First-principles data

We ran DFT-r2SCAN on the (010) surface of SrMgF4 (space group Cmcm) (ending in 2 F over Sr, from the bulk band edges) and found that its surface electron affinity is 1.89 eV.
When a Se vacancy (V_Se) in tetragonal BaSrCu2Se2F2 (space group P4mm, #99) (site 1a: 0 0 0.5) is calculated with DD-RSH-CAM (remark: further charges may be stable), the E(2+/0) - E_VBM is 1.18 eV, the E_CBM - E(2+/0) is 2.27 eV, the E(0/-) - E_VBM is 3.03 eV, the E_CBM - E(0/-) is 0.42 eV, the E(-/2-) - E_VBM is 3.20 eV and the E_CBM - E(-/2-) is 0.25 eV.
When orthorhombic ScPaS3 (space group Cmcm, #63) is calculated with DFT-r2SCAN, the energy offset ΔE to the next same-spin valence band is 0.15 eV.
When orthorhombic Hf5Zr7N16 (space group Amm2, #38) is calculated with DFT-HSE06, the E_form is -1.68 eV per atom.
When triclinic C6H10INO2 (space group P-1, #2) (pressure: 8 GPa) is calculated with r2SCAN+D3(BJ), the a-axis lattice constant is 5.113 angstrom, the lattice constant b is 5.847 angstrom, the cell length c is 11.19 angstrom, the D_calc is 2.789 g/cc, the average distance from each atom to its closest neighbor is 1.175 angstrom and the shortest N nearest-neighbour distance is 1.023 angstrom. When C6H10INO2 (P-1) is measured, a = 6.165, b = 6.762, c = 11.761 Å (single crystal, 293 K, single-crystal X-ray diffraction, on the paper's own axes).
We ran r2SCAN with HSE06 band edges on HfSi2 on GaSb(110) (remark: this method failed a lab check: a barrier's change between two contacts on one III–V crystal; this method failed a lab check: a barrier's change between two nitrides or other such compounds on Si or Ge) and found that its n-type barrier height is 0.39 eV and its p-type barrier height is 0.15 eV.
We ran r2SCAN+rVV10 with HSE06 band edges on N on Se's site in Ge2SeS (space group P21/m) and found that its number of unpaired electrons (q = 0) is 1 and its number of unpaired electrons (q = -1) is 0.00.
When the (201) surface of Ni3B (space group Pnma) (no spin) is calculated with DFT-r2SCAN, the E_surf is 2.58 J/m².
When monoclinic Cu2SiS3 (space group Cc, #9) is calculated with r2SCAN + SOC, the undoped thermopower S at 900 K with relaxation time inversely proportional to the DOS is -840 μV/K.
When Ag2AsOF5 (space group Imm2) (-1% biaxial strain in the (001) plane) is calculated with DFT-HSE06, the a-axis lattice constant is 6.286 angstrom, the lattice constant b is 7.768 angstrom, the cell length c is 6.545 angstrom, the D_calc is 4.174 g/cc, the average distance from each atom to its closest neighbor is 1.852 angstrom and the shortest F nearest-neighbour distance is 1.766 angstrom.
When orthorhombic MnHf2TaN5 (space group Cmc21, #36) is calculated with DFT-r2SCAN, the V/N is 11.2 Å³/atom.
When the hexagonal americium(III) chloride (0001) surface (space group P63/m, #176) (4.1 Å thick film) is calculated with DFT-HSE06 (remark: doubtful), the surface electron affinity is 5.32 eV.
We ran DFT-r2SCAN on rhombohedral BaSr12Ca6 (space group R-3, #148) and found that its cohesive energy (E_coh) is 1.88 eV per atom and its D_calc is 2.37 g/cc.
We ran DFT-r2SCAN on the orthorhombic Co6GaAl5 (021) surface (space group Cmmm, #65) (outermost layer Al, subsurface Co, Al, Co, Al, Co, Al, Co and Al) and found that its electron work function is 4.44 eV.
We ran r2SCAN with HSE06 band edges on S on Zn's site in ZnAl2S4 (space group Fd-3m) and found that its E(2+/+) - E_VBM is 0.66 eV, its E_CBM - E(2+/+) is 2.77 eV, its E(+/0) - E_VBM is 0.88 eV, its E_CBM - E(+/0) is 2.55 eV, its E(0/-) - E_VBM is 2.09 eV and its E_CBM - E(0/-) is 1.34 eV.
When orthorhombic Rb2Au2ZrSe4 (space group C222, #21) is calculated with r2SCAN+rVV10, the E_form is -1.04 eV per atom.
When tetragonal CrNi15Sb4 (space group P4/mmm, #123) is calculated with DFT-r2SCAN, the magnetic moment at the Cr site is 2.66 μB.
When La2Pd4Ge3Sb (space group P-4m2) is calculated with DFT-r2SCAN (remark: metallic, and in good metals electrons carry most of the heat), the B/G is 3.82, the compressional wave velocity is 4.18 km s⁻¹, the transverse elastic wave velocity vt is 1.84 km s⁻¹, the mean sound speed is 2.08 km s⁻¹, the Debye temperature is 226 K and the minimum lattice thermal conductivity is 0.59 W/m-K.
We ran r2SCAN+U on orthorhombic BaSm2CuO5 (space group Pnma, #62) and found that its net non-4f magnetic moment is 0.00 μB per formula unit.
When monoclinic KCu3WS4 (space group P2, #3) is calculated with DFT-r2SCAN, the E_form is -0.48 eV per atom.
We ran r2SCAN and PBEsol+U on Ba3Cr2S6 (space group R-3c) and found that its frequency of the most intense IR-active phonon is 201 1/cm, its integrated molar absorption coefficient of the strongest IR band is 1159 km/mol, its IR intensity summed over all modes is 4287 km/mol and its maximum polar-mode LO frequency ωLO is 329 1/cm.
We ran HSE06 + SOC on electrons in C12H12Br2CdN2O2 (space group P-1) and found that its Seebeck coefficient at 600 K and a carrier concentration of 1e+18 cm⁻³ is -676 μV/K, its Seebeck coefficient at 600 K and a carrier concentration of 1e+19 cm⁻³ is -478 μV/K, its Seebeck coefficient at 600 K and a carrier concentration of 1e+20 cm⁻³ is -280 μV/K and its Seebeck coefficient at 600 K and a carrier concentration of 1e+21 cm⁻³ is -85 μV/K.
We ran r2SCAN with HSE06 band edges on F on O's site in BaCa2(CO3)2F2 (space group Cmcm) (site 16h at 0.2 0.16 0.13) and found that its ZPL (h⁺ capture at q = -1) is 3.41 eV and its classical nonradiative hole-trapping barrier (defect charge -1 before capture) is 0.09 eV.
We ran DFT-r2SCAN on hexagonal ErPdIn (space group P-62m, #189) and found that its DOS(EF) is 0.71 per eV per atom.
We ran DFT-r2SCAN on orthorhombic BaAg2BiF8 (space group Pmn21, #31) and found that its Ag–F nearest-neighbor distance is 2.21 angstrom, its Bi–F nearest-neighbor distance is 2.36 angstrom and its Ba–F nearest-neighbor distance is 2.61 angstrom.
We ran MACE-MPA-0 (machine-learned potential) on NaYSSe (space group R3m) (remark: without LO-TO splitting) and found that its highest Γ-point phonon frequency is 246 1/cm.
We ran r2SCAN+rVV10 on tetragonal InGe2Bi (space group I-42d, #122) and found that its elongation of the Wulff shape is 1, its ECS flatness is 1.06 and its Wulff shape sphericity Ψ is 0.96.
We ran r2SCAN+rVV10 with HSE06 band edges on a substitutional Mg impurity at the Li site (Mg_Li) in tetragonal NaLi2CuBr4 (space group I-42m, #121) (at the chemical potentials of the host's decomposition phases) and found that its defect formation energy ΔHD,q (q = +1, EF = EV) is -0.06 eV, its defect formation energy ΔHD,q (q = 0, EF = EV) is 3.06 eV and its defect formation energy ΔHD,q (q = -1, EF = EV) is 6.19 eV.
We ran DFT-r2SCAN on tetragonal Hf2FeAl (space group P4/mmm, #123) and found that its V/N is 17.4 Å³/atom.
We ran DFT-r2SCAN on Pt5AlGe (space group P4/mmm) and found that its mean Bader basin volume V_Bader of Pt is 18.5 Å³, its mean Bader basin volume V_Bader of Al is 5.1 Å³ and its mean Bader basin volume V_Bader of Ge is 11.3 Å³.
We ran DFT-r2SCAN on hexagonal Ti3Ni2Ga3 (space group P-62m, #189) and found that its stiffness matrix element C11 is 241 GPa, its stiffness matrix element C12 is 101 GPa, its stiffness matrix element C13 is 110 GPa, its stiffness matrix element C33 is 185 GPa and its stiffness matrix element C44 is 97.0 GPa.
We ran PET-MAD-S 1.6 (machine-learned potential) on monoclinic Rb2PdHg2Cl8 (space group C2/m, #12) and found that its V/N is 28.2 Å³/atom. In the lab, Rb2PdHg2Cl8 (C2/m) shows a volume of 27.85 Å³/atom (diffraction).